Simulation summary

6H-SiC, biaxially strained by +3% in the (11-20) plane
functional: r2SCAN
computed VBM–CBM gap: 2.1 eV
experimental value: unstrained SiC (6-layer polytype, P63mc): band gap = 3.02 eV (an indirect gap, less the exciton's binding energy, at 4.2 K, by photoluminescence)

cubic HgF2
functional: r2SCAN
computed VBM–CBM gap: 1.5 eV

BeGdKSe3 [Cmcm, #63]
functional: HSE06
computed VBM–CBM gap: 2.9 eV

Y2OI3 [C2/m, #12]
functional: HSE06
computed VBM–CBM gap: 0.9 eV

Zn3As2 [P42/nmc, #137]
functional: BLYP
computed VBM–CBM gap: 0.0 eV
experimental value: Zn3As2 (phase not stated): band gap = 0.9 eV

SrS3 [Aea2, #41]
functional: HSE06
computed VBM–CBM gap: 2.1 eV

InTlCs2Br4 [P2/m, #10]
functional: GW (G0W0 from r²SCAN)
computed VBM–CBM gap: 4.4 eV

Sn5Al6 [R-3c, #167]
functional: HSE06
computed VBM–CBM gap: 0.5 eV